Experimental results

In the laboratory, Dy4Si2S3O7 (I41/amd, 128 atoms per cell, diffraction) shows a cell volume V of 1863 Å³.
In the laboratory, BiCu3Cr4O12 (Im-3, Z = 2) shows a cell volume V of 389.5 Å³.
According to lab measurements, TaSbO4 (Pnna, 24 atoms per cell, diffraction) has a cell volume V of 320.9 Å³.
In the laboratory, PtPb (NiAs type (B8), P63/mmc, 4 atoms per cell) shows a cell volume V of 85.41 Å³.
According to lab measurements, PHN2 (P212121, Z = 4, synchrotron and neutron powder diffraction) has a cell volume V of 153 Å³.
According to lab measurements, EuTiO3 (tetragonal perovskite, I4/mcm, Z = 4, 100 K, synchrotron powder XRD) has a cell volume V of 237.4 Å³.
According to lab measurements, Ni2P2C6O9 (P-43m, Z = 2, diffraction) has a cell volume V of 684 Å³.
According to lab measurements, C7H8S2 (P-1, 68 atoms per cell, 293 K, diffraction) has a cell volume V of 715.1 Å³.
According to lab measurements, Sr2SnS4 (Ama2, Z = 4, powder X-ray diffraction) has a cell volume V of 745.1 Å³.
According to lab measurements, Ni3S4 (spinel, Fd-3m, Z = 8) has a cell volume V of 854.4 Å³.
In the laboratory, AgAlTe2 (I-42d, Z = 4, experiment) shows a cell volume V of 468 Å³.
According to lab measurements, Ni2In (B8_2, P63/mmc, 6 atoms per cell) has a cell volume V of 78.45 Å³.
In the laboratory, Y5Ir4Si10 (Sc5Co4Si10 type, P4/mbm, Z = 2) shows a cell volume V of 672.1 Å³.
According to lab measurements, H18C4N3Cl3O (Pbcm, Z = 4, 293 K, diffraction) has a cell volume V of 1085 Å³.
According to lab measurements, LiBeN (P21/c, 12 atoms per cell, diffraction) has a cell volume V of 102.9 Å³.
According to lab measurements, CaMn2As2 (trigonal CaAl2Si2-type, P-3m1, Z = 1, 300 K, hexagonal setting, powder XRD Rietveld) has a cell volume V of 109.4 Å³.